First-principles data

At the DFT (r2SCAN) level, SrAu2In2 [I4/mmm] shows a C$_{abs}$/V of a small sphere in water (400–700 nm) of 26 μm²/μm³ and a C$_{abs}$/V of a small sphere in water (700–1350 nm) of 5.1 μm²/μm³.

According to hybrid DFT (HSE06), TlZnRuCl6 [P312] has a calculated minimum direct energy gap of 1.89 eV.

At the SevenNet-0 (machine-learned potential) level, InSeF [P63mc] shows a lowest Γ-point phonon frequency excluding acoustic modes (imaginary reported as negative) of 40.14 cm⁻¹.

At the DFT (r2SCAN) level, La$_{3}$Pd$_{2}$AgIn$_{3}$ [P-62m] shows a plasma frequency of 3.14 eV, a root-mean-square Fermi velocity of 4.05 ×10⁵ m/s, a λ × ρ$_{0}$ of 22.8 ×10⁻¹⁶ Ω m², a lowest plasma frequency ω$_{p}$ of 2.15 eV, a maximum plasma frequency of 4.51 eV and a product of bulk resistivity and mean free path (ρ$_{0λ}$) along the optimal axis of 11.4 ×10⁻¹⁶ Ω m².

At the DFT-PBEsol level, LaYGe$_{2}$ [Pmn2$_{1}$] shows an average vacancy-set energy of 1.91 eV.

According to r2SCAN+D4, bcc elemental tantalum has an aggregate shear modulus of 67.2 GPa, an effective isotropic Young modulus Y of 182 GPa, a polycrystalline Poisson's ratio ν of 0.353, a c$_{11}$ of 278 GPa, a c$_{12}$ of 169 GPa and a c$_{13}$ of 169 GPa. When Ta (Im-3m) is measured, the shear modulus is 69 GPa (0 K), the Young's modulus is 185 GPa (annealed), the Poisson's ratio is 0.342 (bcc), the C11 is 260.2 GPa (bcc, 298 K) and the C12 is 154.46 GPa (cubic, single crystal, 298 K).

According to r2SCAN+rVV10, BiSbAsTe$_{3}$SI [R3m] has a cell volume per atom of 31 Å³/atom.

According to r2SCAN+rVV10, TlSmSiSe$_{4}$ [P2$_{1}$/m] has a formation energy from the elements of -1.2 eV per atom.

According to DFT (r2SCAN), a randomly substituted solid solution of Zr$_{5}$Ge$_{1.5}$Ir$_{1.5}$ [P6$_{3}$/mcm] has a cell volume per atom of 20 Å³/atom.

According to DFT (r2SCAN), Zr12Co6In [Im-3] has a shortest Zr–Co distance of 2.38 angstrom and a shortest Zr–In distance of 3.21 angstrom.

According to DFT (r2SCAN), Sr2Cu3InGa4 [P-4m2] has a K$_{0}$ of 67 GPa.

At the DFT (r2SCAN) level, RbUSbO$_{6}$ [Imma] shows a shortest Sb–O distance of 1.96 angstrom, a shortest U–O distance of 2.05 angstrom and a shortest Rb–O distance of 3.01 angstrom.

According to r2SCAN shifted to the HSE06 gap with spin–orbit coupling, B2 potassium iodide has a static index of refraction (electronic only) of 1.82, a high-frequency relative permittivity of 3.32, an index of refraction n for 589 nm light of 1.87, a reciprocal dispersive power of 26, a photon energy hν at the 1 per micron onset of direct absorption of 4.67 eV and a calculated absorption onset relative to the band gap of 0.31 eV. In the lab, KI (Fm-3m) shows an electronic permittivity of 2.62. In the lab, KI (cubic, Fm-3m) shows a refractive index of 1.6313 (at 1770 nm).

At the AM05 level, CsTaBr$_{3}$ [P6$_{3}$/mmc] shows a calculated E$_{g}$ of 0.0 eV.

At the hybrid DFT (HSE06) level, an O monovacancy (V$_{O}$) in yttrium oxide fluoride [P2$_{1}$/c] (remark: further charges may be stable) shows a transition level ε(2+/1+) measured from the VBM of 3.40 eV, a transition level ε(2+/1+) measured down from the CBM of 3.26 eV, a transition level ε(1+/0) measured from the VBM of 4.41 eV, a donor ionization energy (1+/0) of 2.25 eV, an acceptor ionization energy (0/1-) of 6.23 eV and a transition level ε(0/1-) measured down from the CBM of 0.43 eV.

According to hybrid DFT (HSE06), BaB$_{2}$S$_{4}$ [Cc] has a calculated minimum direct energy gap of 3.78 eV and a calculated E$_{g}$ (with SOC) of 3.68 eV.

According to hybrid DFT (HSE06), Zn3N2 [R-3c] has a calculated E$_{g}$ of 0.9 eV. In the lab, Zn3N2 (cubic, Ia-3) shows a band gap of 1.23 eV (film).

According to DFT (r2SCAN), Sc4In5Ga2 [P2/m] has a magnetic moment of 0.0 μB/atom.

According to PBEsol with spin–orbit coupling, YScAu$_{4}$ [P4/mmm] has an Eliashberg coupling constant λ of 0.19, a proportion of the total e-ph coupling strength λ carried by the three lowest-lying branches of 27 %, a superconducting critical temperature T$_{c}$ of 0.00 K, a superconducting Tc from anisotropic theory of 0.00 K, a phonon-enhanced Sommerfeld coefficient of 5.9 mJ/(K² mol of formula units) and a density of states at the Fermi level for both spins of 0.35 per eV per atom.

According to r2SCAN+rVV10, K(H$_{2}$SeO$_{3}$)(HSeO$_{3}$) [P2$_{1}$/c] has a hole mass 13° off the a-axis of 5.8 m0, an effective mass of holes at 13° to the ab-plane normal of 15 m0 and a b-axis hole mass m$_{h}$,b of 22 m0.

At the r2SCAN+U level, Sr$_{2}$YWO$_{6}$ [C2/m] shows a magnetic moment of 0.0 μB/atom.

According to DFT (LDA), lanthanum indium oxide [P6$_{3}$/mmc] has a calculated E$_{g}$ of 2.1 eV.

According to MACE-MPA-0 (machine-learned potential), CsLiIn$_{4}$Bi$_{2}$ [P3m1] has a formation energy from the elements of -0.1 eV per atom.

At the r2SCAN with HSE06 band edges level, Ta substituting for Ti (Ta$_{Ti}$) in titanium(IV) oxide(B) [C2/m] (crystallographic site 4i, (x, y, z) = (0.1, 0, 0.21)) (remark: further charges may be stable) shows a no. of unpaired electrons for defect charge +1 of 0.00 and a no. of unpaired electrons for defect charge 0 of 1.